Computed values

SrRuO₃ (SRO) [P2₁/m] by WC => theoretical lowest direct bandgap 0.832 eV
YScIn₂N₄ [P2/m] by r²SCAN => theoretical lowest direct bandgap 2.515 eV
BN [F-43m], +2.25% shear strain between [110] and [001] by HSE06 => theoretical lowest direct bandgap 10.23 eV, strain energy per atom 4.421 meV per atom, σ_shear 10.82 GPa; vs observed: BN (hexagonal (h-BN), P63/mmc): smallest direct gap 6.45 eV (film, doped, 300 K, photocurrent excitation spectroscopy)
Sb2S2Te [R3m] by LC-ωPBE => theoretical lowest direct bandgap 4.568 eV